DFT results

- Mg6TiO8 (Fm-3m): a hybrid's calculation of manganese's light (HSE06 ΔSCF on r2SCAN+U's structure, scaled to measurement) emission energy E_em of Mn²⁺ 1.7 eV
- KOsSbO6 (Imma): DFT (r2SCAN) absolute value of the spin moment μ_S at the Os site (SOC included) 0.80 μB, net μ_spin (SOC) 1.89 μB per formula unit
- Ca2Pt2Bi3 (C2/m): r2SCAN+rVV10 stiffness coefficient c44 23.1 GPa, stiffness coefficient c55 17.0 GPa, stiffness coefficient c66 22.6 GPa, stiffness coefficient c15 -2.3 GPa, stiffness coefficient c25 -7.0 GPa, stiffness coefficient c35 5.3 GPa
- Ni5Zn2GeB2 (P4/mbm): DFT (r2SCAN) plasma energy 3.90 eV, rms electron group velocity at E_F 3.77 ×10⁵ m/s, product of electrical resistivity ρ and carrier mean free path λ 13.2 ×10⁻¹⁶ Ω m², minimum plasma energy ħω_p 3.18 eV, maximum plasma frequency 5.04 eV, ρλ product along the best axis 8.61 ×10⁻¹⁶ Ω m²
- La2Pd4SbAs3 (P-4m2): DFT (r2SCAN) calculated E_g^SOC 0.00 eV
- SrNiAl4Si2 (P4/mmm): DFT (r2SCAN) mass per unit volume 3.65 g/cm3, ΔE vs. competing phases 6 meV atom⁻¹, atomization energy per atom 4.19 eV/atom, density of states at the Fermi level 0.21 per eV per atom
- MgZr4Cu (P4/mmm), (101) face, 12.1 Å thin film: TM (remark: doubtful: it includes the strain energy of another functional's geometry) surface energy γ 2.05 J/m^2
- Ga2Se2Te (I41md), Cd_Ga defect, site fraction 1/12: optPBE-vdW (remark: doubtful: it includes the strain energy of another functional's geometry) substitution energy 0.91 eV
- MgCdTe2 (I-42d), V_Mg defect: r2SCAN+rVV10 with HSE06 band edges (remark: further charges may be stable) FWHM at 300 K of the luminescence from electron capture by a centre of charge -1 0.35 eV
- PrB6 (Pm-3m): HSEsol (remark: 4f levels left out) calculated bandgap energy 0.00 eV
- Mg4TiAg (P4/mmm): DFT (PBEsol) mass per unit volume 3.606 g/cm3, ⟨d_NN⟩ 2.879 Å, unit cell dimension a 3.196 Å, cell parameter along the c axis 11.40 Å, average Ti-site bond length (12 nearest neighbors) 3.032 Å
- TlPbI3 (Cmcm): r2SCAN+rVV10 electron band mass 0.37 m_0